Computed values

## CsTl(SO4)2 (space group R-3)
r²SCAN results
nearest-neighbour S–O distance: 1.45 angstrom
nearest-neighbour Tl–O distance: 2.25 angstrom
nearest-neighbour Cs–O distance: 3.12 angstrom

## C15b MgCu4Sn, holes in the valence band
r2SCAN + SOC results
remark: The undoped crystal's own electrons and holes change the coefficient by 10 μV/K or more up to 10²¹ per cm³ at 300 K, up to 10²¹ at 600 K and up to 10²¹ at 900 K, and the second set's often at heavier doping and lower temperature too. Those values hang on the overlap, and on giving electrons and holes the same relaxation time. r2SCAN can close a real gap. HSE06 gives these bands no gap
thermopower at 300 K for a doping level of 1e+18 cm⁻³: 6 μV K⁻¹
thermopower at 300 K for a doping level of 1e+19 cm⁻³: 6 μV K⁻¹
thermopower at 300 K for a doping level of 1e+20 cm⁻³: 6 μV K⁻¹
thermopower at 300 K for a doping level of 1e+21 cm⁻³: 8 μV K⁻¹

## Ba3SrBi2O (space group Immm)
GGA-PBEsol results
electron effective mass: 0.12 m_0

## V8C7 (space group P4_332), at 600 K
r²SCAN results
50% thermal conductivity accumulation frequency at 100 nm grain size: 134 1/cm
90% thermal conductivity accumulation frequency at 100 nm grain size: 213 1/cm

## Nb3Rh (space group Pm-3n)
SCAN results
calculated VBM–CBM gap: 0.00 eV
experiment: band gap = 0 eV (A15, a metal, no gap)

## HfCrAs2 (space group P-3m1)
r2SCAN + SOC results
local orbital moment on Cr for spin quantisation along the c axis: -0.020 μB

## CO2 (space group Pnma), at 3 GPa
rVV10 results
remark: without LO-TO splitting
highest phonon wavenumber at q = 0 (without LO–TO splitting): 2335 1/cm
experiment: CO2 (alpha-CO2 (cubic), Pa-3): highest zone-centre phonon = 2344 cm⁻¹ (film, 65 K, infrared transmission spectroscopy)

## Bi2Pd3O8 (space group C2/m)
r²SCAN results
Bader volume averaged over Bi sites: 19.6 Å3
Bader volume averaged over Pd sites: 12.5 Å3
Bader volume averaged over O sites: 12.8 Å3

## Zr2RhP (space group Amm2)
AM05 results
formation energy: -1.09 eV per atom

## La11Pd4Ge6 (space group C2/m)
r²SCAN results
Bader volume averaged over La sites: 26.0 Å3
Bader volume averaged over Pd sites: 23.5 Å3
Bader volume averaged over Ge sites: 33.7 Å3

## UCo4In (space group F-43m)
optB86b-vdW+SOC results
density of states within about 0.2 eV of the Fermi energy: 1.342 states/eV per atom
maximum local spin moment: 0.449 μB
highest atom-resolved orbital moment mL in absolute value: 0.299 μB

## K2MnCl6 (space group Fm-3m)
r2SCAN+U results
convex hull distance ΔE_hull: 0.0 meV per atom
calculated density: 2.51 g/cm³
experiment: density = 2.56 g/cm³ (K2PtCl6 type, powder, X-ray density)